{"formula": "tetragonal Al1 Ni2 Ti2", "sg": "P4₂/mnm", "xc": "r2SCAN", "bare plasma frequency ωpl [eV]": 3.11, "√⟨v_F²⟩ [×10⁵ m/s]": 2.96, "ρλ [×10⁻¹⁶ Ω m²]": 15.6, "smallest intraband plasma frequency [eV]": 2.20, "largest principal plasma frequency [eV]": 4.40, "ρ × λ (best axis) [×10⁻¹⁶ Ω m²]": 8.23}
{"formula": "rhombohedral Be2 Cd3 S4 Se1", "sg": "R3m", "xc": "MACE-MPA-0 (machine-learned potential)", "lowest Γ-point phonon frequency excluding acoustic modes (imaginary reported as negative) [cm^-1]": 21.25}
{"formula": "monoclinic Al1 Cr2 V6", "sg": "C2/m", "xc": "r2SCAN", "E_form [eV atom⁻¹]": 0.0}
{"formula": "Pr2O3", "sg": "Ia-3", "xc": "the study of doping limits (r2SCAN, against HSE06's band edges)", "n-type doping limit below the CBM [eV]": 0.11, "p-type pinning level E_pin − E_VBM [eV]": 0.77}
{"formula": "monoclinic F1 O10 Rb2 Sc1 Si4", "sg": "P2₁/m", "xc": "r2SCAN", "per-atom electron population of the occupied O(2p) states": 5.2, "centre of gravity of the occupied O 2p states with respect to the top of the valence band [eV]": -2.46, "per-atom electron population of the occupied F(2p) states": 5.6, "centre of gravity of the occupied F 2p states with respect to the top of the valence band [eV]": -2.63}
{"formula": "monoclinic Mo1 O5 V2", "sg": "Cc", "xc": "r2SCAN+U", "density [g cm⁻³]": 5.27}
{"formula": "monoclinic C2 Hf4 O1", "sg": "C2/m", "xc": "r2SCAN", "mean ε2 over 800–2500 nm (interband only, no Drude term)": 20}
{"formula": "tetragonal Ag1 Pd14 Zr1", "sg": "P4/mmm", "xc": "r2SCAN", "ε2^inter(0.5 eV)": 98, "ε2^inter(0.75 eV)": 67, "ε2^inter(1 eV)": 50, "ε2^inter(1.25 eV)": 39, "ε2^inter(1.5 eV)": 32, "ε2^inter(2 eV)": 19}
{"formula": "tetragonal Al1 Mn1 O4", "sg": "I4₁md", "xc": "r2SCAN+U", "bare plasma frequency ωpl [eV]": 0.97, "√⟨v_F²⟩ [×10⁵ m/s]": 1.11, "ρλ [×10⁻¹⁶ Ω m²]": 65.0, "smallest intraband plasma frequency [eV]": 0.88, "largest principal plasma frequency [eV]": 1.02, "ρ × λ (best axis) [×10⁻¹⁶ Ω m²]": 60.6}
{"formula": "monoclinic Bi1 Mg15 O32 Sc1 Si7", "sg": "Cm", "xc": "r2SCAN0", "average volume per atom [Å3/atom]": 10}
{"formula": "hexagonal Cu1 Ge1 Tb1", "sg": "P6₃mc", "xc": "r2SCAN", "nearest-neighbour bond length d(Cu–Ge) [Å]": 2.43, "nearest-neighbour bond length d(Tb–Cu) [Å]": 3.00}
{"formula": "hexagonal Al1 Ga3 Sr2", "sg": "P-6m2", "xc": "r2SCAN", "CIELAB lightness": 70, "CIE 1976 a* coordinate": 16, "CIELAB b*": 4, "chroma in the CIE L*a*b* colour space": 16}
{"formula": "triclinic As1 S1 Si1", "sg": "P-1", "xc": "HSE06+SOC", "undoped Seebeck coefficient along the best-conducting direction at 900 K [μV K⁻¹]": -502, "intrinsic Seebeck coefficient along the least conductive principal axis at 900 K [μV K⁻¹]": -83}
{"formula": "tetragonal Au2 Np1 Si2", "sg": "I4/mmm", "xc": "HSE06", "calculated band gap Eg [eV]": 0.0}
{"formula": "As2Te1.111Se1.889", "sg": "C2/m", "case": "random alloy", "xc": "r2SCAN+rVV10", "average volume per atom [Å3/atom]": 26}
{"formula": "tetragonal Ba1 Bi1 F1 S2", "sg": "P4/nmm", "xc": "r2SCAN+rVV10", "absolute value of the nuclear quadrupole coupling constant of bismuth [MHz]": 691, "highest NQR transition frequency for Bi [MHz]": 115, "F-site Vzz [×10²¹ V/m²]": 1.20, "quadrupole asymmetry parameter for fluorine": 0.00}
{"formula": "CeU4CN4", "sg": "R-3m", "xc": "r2SCAN", "bare plasma frequency ωpl [eV]": 2.44, "√⟨v_F²⟩ [×10⁵ m/s]": 2.06, "ρλ [×10⁻¹⁶ Ω m²]": 18.5, "smallest intraband plasma frequency [eV]": 2.33, "largest principal plasma frequency [eV]": 2.49, "ρ × λ (best axis) [×10⁻¹⁶ Ω m²]": 17.1}
{"formula": "Hf (0001)/HfO₂ (101) (tetragonal zirconia type)", "xc": "r2SCAN+rVV10", "remark": "this method failed a lab check: a work of adhesion's change between two substrates", "separation work [J m⁻²]": 2.28, "work of adhesion (capped at twice the metal surface energy) [J m⁻²]": 2.28, "Young contact angle θY [deg]": 86.9}
{"formula": "Sr2Pt2AlGa3Si2", "sg": "C2", "xc": "r2SCAN", "density [g cm⁻³]": 7.224, "mean nearest-neighbour distance [Å]": 2.615, "unit-cell parameter a [Å]": 6.061, "lattice parameter b [Å]": 10.72, "lattice constant c [Å]": 6.069, "lattice angle β of the conventional cell [deg]": 90.38}
{"formula": "antifluorite Rb2O", "sg": "Fm-3m", "xc": "r2SCAN+rVV10", "B/G": 2.60, "P-wave velocity VP [km s⁻¹]": 3.32, "S-wave velocity VS [km s⁻¹]": 1.67, "mean acoustic wave velocity [km s⁻¹]": 1.87, "Debye temperature TD [K]": 191, "minimum lattice thermal conductivity κ_min [W m-1 K-1]": 0.43}
{"formula": "orthorhombic Bi1 Ga1 S5 Sr2", "sg": "Cmc2₁", "case": "at 600 K", "xc": "r2SCAN+rVV10", "κ_lat (a axis) [W m-1 K-1]": 1.5, "b-axis lattice thermal conductivity [W m-1 K-1]": 0.65, "c-axis lattice thermal conductivity [W m-1 K-1]": 0.66}
{"formula": "chalcopyrite lithium thioindate", "sg": "I-42d", "experiment": "LiInS2 (Pna21): volume = 22.43 Å³/atom (diffraction)", "xc": "HSEsol+SOC", "average volume per atom [Å3/atom]": 22}
{"formula": "TaAs2", "sg": "C2/m", "case": "+3% uniaxial strain along [010]", "xc": "PBEsol", "strain energy per atom [meV atom⁻¹]": 9.321, "uniaxial stress (tension positive) [GPa]": 5.491}
{"formula": "hexagonal B1 La3 O9 W1", "sg": "P6₃", "case": "free holes", "xc": "r2SCAN+SOC", "remark": "The holes are so heavy that they may hop rather than move in bands, which the calculation assumes", "Seebeck coefficient (1e+18 cm⁻³ doping, 300 K) [μV K⁻¹]": 784, "Seebeck coefficient (1e+19 cm⁻³ doping, 300 K) [μV K⁻¹]": 585, "Seebeck coefficient (1e+20 cm⁻³ doping, 300 K) [μV K⁻¹]": 387, "Seebeck coefficient (1e+21 cm⁻³ doping, 300 K) [μV K⁻¹]": 190}
{"formula": "rhombohedral La2 Mg1 Zn16", "sg": "R3m", "xc": "r2SCAN", "modulus of rigidity (G) [GPa]": 57.0, "modulus of elasticity [GPa]": 139, "ν": 0.22, "density [g cm⁻³]": 7.11, "bulk modulus B [GPa]": 83.7, "universal elastic anisotropy index": 0.04}
{"formula": "CdSbP", "sg": "C2", "case": "Ge on P's site, in the growth that favours it most", "xc": "r2SCAN+rVV10 with HSE06 band edges", "defect formation energy ΔHD,q (q = 0, EF = EV) [eV]": 1.08, "defect formation energy ΔHD,q (q = -1, EF = EV) [eV]": 1.08}
{"formula": "Ba2CdTeO6", "sg": "R-3", "xc": "r2SCAN shifted to the HSE06 gap", "long-wavelength limit of the optical refractive index n∞": 1.97, "high-frequency relative permittivity": 3.88, "refractive index at a wavelength of 589 nm": 2.01, "long-wavelength refractive-index anisotropy": 0.004, "Δn at 589 nm": 0.004, "constringence": 29}
{"formula": "tetragonal Ni2 Rh1 Sc3", "sg": "P4/mmm", "xc": "r2SCAN", "calculated band gap Eg [eV]": 0.0}
{"formula": "cubic NbRuSb (110)/tetragonal HfO₂ (100) junction", "xc": "r2SCAN+rVV10", "ideal work of separation (W_sep) [J m⁻²]": 1.91, "closest atomic contact across the interface [Å]": 1.98, "potential step due to the interface dipole [eV]": 1.16}
{"formula": "monoclinic As7 Br1 Cu1 P1 S7", "sg": "P2₁/c", "xc": "r2SCAN+rVV10", "mean Bader basin volume V_Bader of Cu [Å3]": 14.3, "mean Bader basin volume V_Bader of As [Å3]": 25.1, "mean Bader basin volume V_Bader of P [Å3]": 14.8, "mean Bader basin volume V_Bader of S [Å3]": 28.7, "mean Bader basin volume V_Bader of Br [Å3]": 32.0}
{"formula": "monoclinic Cu2 F9 K3 Ni1", "sg": "C2", "xc": "r2SCAN+U", "E_form [eV atom⁻¹]": -2.5}
{"formula": "V2GaC", "sg": "R3m", "xc": "PBEsol", "lowest Γ-point phonon frequency excluding acoustic modes (imaginary reported as negative) [cm^-1]": 124.7, "phonon-limited in-plane resistivity ρab at 300 K [μΩ cm]": 11.39, "phonon contribution to the c-axis resistivity at 300 K [μΩ cm]": 53.61, "electron-phonon interaction constant lambda": 0.225, "electronic mean free path ℓ at 300 K [nm]": 8.544}